Calculated properties

At the LAK level, trigonal InCdCrF$_{6}$ (space group P312) (fixed MoCdInF$_{6}$ cell) shows a net magnetic moment of 0.33 μB/atom.
According to DFT-r2SCAN, tetragonal CrMo$_{14}$W (space group P4/mmm) has a net magnetic moment of 0.04 μB/atom.
At the DFT-r2SCAN level, rhombohedral In$_{4}$CdP$_{4}$S (space group R3m) shows a net magnetic moment of 0.00 μB/atom.
At the r2SCAN+rVV10 level, Mn5AgAs2 (space group Amm2) shows a net magnetic moment of 0.00 μB/atom.
At the DFT-r2SCAN level, tetragonal Al$_{2}$Co$_{3}$Nb (space group P4/mmm) shows a net magnetic moment of 0.00 μB/atom.
According to DFT-r2SCAN, cubic strontium germanate (SrGeO$_{3}$) (space group Pm$\bar{3}$m) has a net magnetic moment of 0.00 μB/atom.
According to r2SCAN+rVV10, tetragonal silver hexafluorotantalate (AgTaF$_{6}$) (space group P4$_{2}$/mcm) has a net magnetic moment of 0.00 μB/atom.
At the r2SCAN+rVV10 level, trigonal PtBi$_{2}$O$_{6}$ (space group P$\bar{3}$1c) shows a net magnetic moment of 0.00 μB/atom.
According to DFT-r2SCAN, monoclinic IrCa$_{2}$LiO$_{6}$ (space group P2$_{1}$/c) has a net magnetic moment of 0.20 μB/atom.
According to revTPSS, MnRh3 (space group Pm-3m) has a net magnetic moment of 0.00 μB/atom.
According to DFT-r2SCAN, FeCo2Pt (space group I4/mmm) has a net magnetic moment of 1.81 μB/atom.
At the mBEEF level, tetragonal Ag$_{4}$CuCo$_{3}$ (space group P4/mmm) shows a net magnetic moment of 0.71 μB/atom.
According to DFT-r2SCAN, MnThGeO6 (space group P312) has a net magnetic moment of 0.00 μB/atom.
At the DFT-r2SCAN level, Ca2CrSbO6 (space group C2/m) shows a net magnetic moment of 0.30 μB/atom. When Ca2CrSbO6 (P21/c) is measured, the saturation moment per atom is 0.236 μB (powder, 5 K, magnetometry).
At the HSE06+D3 level, triclinic CuBiF$_{8}$ (space group P$\bar{1}$) (remark: the magnetic order is undecided) shows a net magnetic moment of 0.10 μB/atom.
At the r2SCAN+D3(BJ) level, trigonal MoTaS$_{3}$Te (space group P3m1) ((0001)-plane biaxial strain: +2%, cell clamped out of plane) (remark: doubtful: two programs disagree under rVV10) shows a net magnetic moment of 0.13 μB/atom.
According to vdW-DF-C09, TaTiCo6 (space group I4mm) (1 + 1 superlattice) has a net magnetic moment of 0.17 μB/atom.
At the DFT-PBE level, L21 GaTiNi$_{2}$ shows a net magnetic moment of 0.00 μB/atom.
According to WC, MnCu4In (space group F-43m) (+3% uniaxial strain along [110]) has a net magnetic moment of 0.68 μB/atom.
According to r2SCAN+U+rVV10, rhombohedral cesium manganese bromide (CsMnBr$_{3}$) (space group R$\bar{3}$m) has a net magnetic moment of 0.00 μB/atom.
According to DFT-r2SCAN, monoclinic SnGe$_{5}$Si (space group C2) has a net magnetic moment of 0.00 μB/atom.
According to DFT-r2SCAN, rhombohedral AlGa$_{3}$O$_{6}$ (space group R3) has a net magnetic moment of 0.00 μB/atom.
According to DFT-r2SCAN, cubic InCo$_{4}$Mn (space group F$\bar{4}$3m) has a net magnetic moment of 1.80 μB/atom.
According to DFT-r2SCAN, Sc3TaCo4 (space group P4/mmm) has a net magnetic moment of 0.28 μB/atom.